{"formula": "BiCa₂NSr", "sg": "P4/mmm, No. 123", "case": "at 600 K", "xc": "r²SCAN+rVV10", "median phonon MFP for thermal transport [nm]": 3.5, "median vg of heat-carrying phonons [km/s]": 2.3, "median lifetime of heat-carrying phonons [ps]": 2.7}
{"formula": "Na₄Sc₃Se₈Tm", "sg": "R3̄m, No. 166", "xc": "r2SCAN", "average volume per atom [Å³ per atom]": 23.4}
{"formula": "orthorhombic inverse perovskite Ca₃OSi", "sg": "Pnma, No. 62", "xc": "r²SCAN shifted to the HSE06 gap", "calculated absorption onset relative to the band gap [eV]": 0.01, "optical absorption edge at 10 μm⁻¹ (direct transitions only) [eV]": 1.21, "direct absorption coefficient at 589 nm [per μm]": 24, "ideal solar cell efficiency η (thickness L = 0.5 μm, direct absorption) [%]": 19.3}
{"formula": "AsFRhSr", "sg": "P4/nmm, No. 129", "xc": "r2SCAN", "real part of the dielectric constant at a wavelength of 633 nm": 9.3, "imaginary part of the dielectric function at 633 nm": 3.6}
{"formula": "Au₄Ba₅Mg₄", "sg": "I4/m, No. 87", "xc": "r2SCAN", "imaginary part of the dielectric constant due to interband transitions at 0.5 eV": 63, "imaginary part of the dielectric constant due to interband transitions at 0.75 eV": 52, "imaginary part of the dielectric constant due to interband transitions at 1 eV": 35, "imaginary part of the dielectric constant due to interband transitions at 1.25 eV": 25, "imaginary part of the dielectric constant due to interband transitions at 1.5 eV": 22, "imaginary part of the dielectric constant due to interband transitions at 2 eV": 11}
{"formula": "CoBr₂·6H₂O", "sg": "C2/m, No. 12", "xc": "r²SCAN+U+rVV10", "D_calc [g/cm^3]": 2.57, "expt.": "density = 2460 kg/m³ (298 K)"}
{"formula": "Ca₄O₂₈Re₇", "sg": "C2/c, No. 15", "xc": "r2SCAN", "average volume per atom [Å³ per atom]": 14.6}
{"formula": "amorphous Al2O3", "case": "Au on Al's site", "xc": "HSE06", "remark": "this method failed its lab check; a learned potential made the glass; the carrier often lies away from the defect", "standard deviation of the thermodynamic transition level ε(+1/0) with respect to the VBM, over sites [eV]": 0.29}
{"formula": "In0.9375Ga0.0625As0.9375Sb0.0625/In0.75Al0.125Ga0.125As0.8125Sb0.1875 on InAs(001)", "xc": "HSE06 + spin-orbit coupling", "conduction band step from In₀.₉₃₇₅Ga₀.₀₆₂₅As₀.₉₃₇₅Sb₀.₀₆₂₅ to In₀.₇₅Al₀.₁₂₅Ga₀.₁₂₅As₀.₈₁₂₅Sb₀.₁₈₇₅ [eV]": 0.226, "valence band step from In₀.₇₅Al₀.₁₂₅Ga₀.₁₂₅As₀.₈₁₂₅Sb₀.₁₈₇₅ to In₀.₉₃₇₅Ga₀.₀₆₂₅As₀.₉₃₇₅Sb₀.₀₆₂₅ [eV]": -0.0554, "calculated bandgap of In₀.₉₃₇₅Ga₀.₀₆₂₅As₀.₉₃₇₅Sb₀.₀₆₂₅ [eV]": 0.202, "calculated bandgap of In₀.₇₅Al₀.₁₂₅Ga₀.₁₂₅As₀.₈₁₂₅Sb₀.₁₈₇₅ [eV]": 0.372}
{"formula": "GaPt", "sg": "P6₃/mmc, No. 194", "xc": "r2SCAN", "formation energy per atom [eV per atom]": -0.59, "expt.": "GaPt (P213): formation enthalpy = -114.6 kJ/mol (298 K, direct synthesis calorimetry)"}
{"formula": "CaCl₃Na", "sg": "R3̄, No. 148", "xc": "HSE06", "calculated bandgap [eV]": 6.98}
{"formula": "Fr3PoF8", "sg": "I-42m", "xc": "HSE06", "magnitude of the largest Po magnetic moment within atomic spheres [Bohr magnetons]": 0.14, "magnitude of the largest F magnetic moment within atomic spheres [Bohr magnetons]": 0.10}
{"formula": "CsHgLiS₂", "sg": "Cmme, No. 67", "case": "vacancy on the Hg sublattice (VHg), in the growth that favours it most", "xc": "r²SCAN+rVV10 with HSE06 band edges", "formation energy E_f of the defect with charge +1 for a Fermi level at the top of the valence band [eV]": 0.09, "formation energy E_f of the defect with charge 0 for a Fermi level at the top of the valence band [eV]": 0.69, "formation energy E_f of the defect with charge -2 for a Fermi level at the top of the valence band [eV]": 3.90}
{"formula": "AlN(101̄0) (P6₃mc)/GeSe(100) (Pnma) junction", "xc": "r²SCAN+rVV10 with HSE06 band edges", "valence band step from GeSe to AlN [eV]": -1.53, "conduction band step from GeSe to AlN [eV]": 2.79}
{"formula": "AlCoF₅", "sg": "Immm, No. 71", "xc": "PBE0", "calculated smallest direct band-gap energy Eg,dir [eV]": 6.01, "D_calc [g/cm^3]": 3.68, "energy relative to competing phases [meV per atom]": 35}
{"formula": "Ce₃Cs₄NdS₈", "sg": "R3̄m, No. 166", "xc": "r²SCAN+rVV10", "electron density-of-states effective mass [m0]": 0.72, "Nc at 300 K [cm^-3]": 1.5e+19, "CB1–CB2 separation within the CBM spin channel [eV]": 0.01, "absolute energy difference between the majority- and minority-spin conduction band edges [eV]": 0.08, "density-of-states mass md* for holes [m0]": 21, "valence-band effective DOS at 300 K [cm^-3]": 2.4e+21}